{"compound": "HfMoSi4", "space_group": "P4/mmm", "method": "MACE-MPA-0 (machine-learned potential)", "V/N [A^3/atom]": 14.4}
{"compound": "ordered Mg0.5Cd0.5Te", "space_group": "P-4m2", "method": "DFT (PBEsol)", "V/N [A^3/atom]": 33.6}
{"compound": "Ti2Mo3", "space_group": "R-3m", "method": "DFT (PBEsol)", "V/N [A^3/atom]": 15.3}
{"compound": "LiI3", "space_group": "R32", "method": "r2SCAN+D4", "V/N [A^3/atom]": 56.9}
{"compound": "MoO2Cl2", "space_group": "Pna21", "method": "r2SCAN meta-GGA", "V/N [A^3/atom]": 22.0}
{"compound": "ZrBeZn", "space_group": "P63/mmc", "method": "r2SCAN meta-GGA", "V/N [A^3/atom]": 15.3}
{"compound": "Nb", "space_group": "Im-3m", "system": "-3% uniaxial strain along [110]", "method": "PET-OMAD-S (machine-learned potential)", "V/N [A^3/atom]": 17.5, "expt.": "unstrained Nb (Im-3m): volume 18.07 Å³/atom (diffraction)"}
{"compound": "B2 MgRh", "method": "DFT (PBEsol)", "V/N [A^3/atom]": 14.7, "expt.": "volume 14.88 Å³/atom (diffraction)"}
{"compound": "NiP8", "space_group": "P1", "method": "r2SCAN meta-GGA", "V/N [A^3/atom]": 18.1}
{"compound": "KIr2Ge2", "space_group": "I4/mmm", "method": "r2SCAN meta-GGA", "V/N [A^3/atom]": 19.7}
{"compound": "Cs2Hg2ZnPo4", "space_group": "C222", "method": "r2SCAN+rVV10", "V/N [A^3/atom]": 39.1}
{"compound": "CuBr2", "space_group": "C2/m", "method": "HSE06+D3", "V/N [A^3/atom]": 24.5, "expt.": "volume 25.58 Å³/atom (293 K, diffraction)"}
{"compound": "LiNbO3-type MgTiO3", "space_group": "R3c", "method": "HSE06 hybrid DFT", "V/N [A^3/atom]": 10.1, "expt.": "MgTiO3 (R-3): volume 10.25 Å³/atom (diffraction)"}
{"compound": "YPtSb", "space_group": "F-43m", "system": "at 1.5 GPa", "method": "DFT (PBEsol)", "V/N [A^3/atom]": 22.9, "expt.": "YPtSb (F-43m) at ambient pressure: volume 23.05 Å³/atom (diffraction)"}
{"compound": "zinc-blende Sn0.5Ge0.5", "method": "MACE-MPA-0 (machine-learned potential)", "V/N [A^3/atom]": 28.5}
{"compound": "MgAu7Sb", "space_group": "Amm2", "method": "r2SCAN+rVV10", "V/N [A^3/atom]": 18.8}
{"compound": "Rh3Ge4", "space_group": "I41/a", "method": "DFT-LDA", "V/N [A^3/atom]": 15.4}
{"compound": "Al", "space_group": "Fm-3m", "system": "-0.8% biaxial strain in the (111) plane", "method": "AM05", "V/N [A^3/atom]": 15.9, "expt.": "unstrained Al (Fm-3m): volume 16.60 Å³/atom (diffraction)"}
{"compound": "GaCrSe3", "space_group": "C2/m", "method": "DFT (PBE)", "V/N [A^3/atom]": 22.3, "expt.": "GaCrSe3 (Pnma): volume 23.41 Å³/atom (diffraction)"}
{"compound": "rock-salt CsF", "system": "at 2 GPa", "method": "PET-OMAD-S (machine-learned potential)", "V/N [A^3/atom]": 24.6, "expt.": "CsF (Fm-3m) at ambient pressure: volume 27.11 Å³/atom (diffraction)"}
{"compound": "antifluorite Li2S", "space_group": "Fm-3m", "system": "at 10 GPa", "method": "PET-OMAD-S (machine-learned potential)", "V/N [A^3/atom]": 12.6, "expt.": "Li2S (Fm-3m) at ambient pressure: volume 15.62 Å³/atom (diffraction)"}
{"compound": "RhO(OH)", "space_group": "Pmn21", "method": "r2SCAN+rVV10", "V/N [A^3/atom]": 8.1}
{"compound": "GdF3", "space_group": "P63/m", "method": "r2SCAN meta-GGA", "V/N [A^3/atom]": 14.1}
{"compound": "MgZnNF", "space_group": "Pmc21", "method": "r2SCAN meta-GGA", "V/N [A^3/atom]": 16.4}
{"compound": "D022 TaAl3", "space_group": "I4/mmm", "method": "DFT-LDA", "V/N [A^3/atom]": 15.3, "expt.": "volume 15.75 Å³/atom (293 K, diffraction)"}
{"compound": "Na2MgSi", "space_group": "P63/mmc", "method": "r2SCAN meta-GGA", "V/N [A^3/atom]": 23.5}
{"compound": "LiAg3Cl4", "space_group": "P-43m", "method": "optB88-vdW", "V/N [A^3/atom]": 25.7}
{"compound": "TlPb2S2F", "space_group": "P3m1", "method": "rev-vdW-DF2", "V/N [A^3/atom]": 25.1}
{"compound": "BiPdNbO5", "space_group": "Pm", "method": "r2SCAN+rVV10", "V/N [A^3/atom]": 14.6}
{"compound": "rock-salt SrS", "space_group": "Fm-3m", "method": "DFT (PBE)", "V/N [A^3/atom]": 27.9, "expt.": "volume 27.26 Å³/atom (diffraction)"}
{"compound": "elpasolite K2LiAlF6", "method": "r2SCAN+rVV10", "V/N [A^3/atom]": 11.7, "expt.": "volume 12.06 Å³/atom (diffraction)"}
{"compound": "LiV3Os4", "space_group": "Im-3m", "method": "r2SCAN meta-GGA", "V/N [A^3/atom]": 13.2}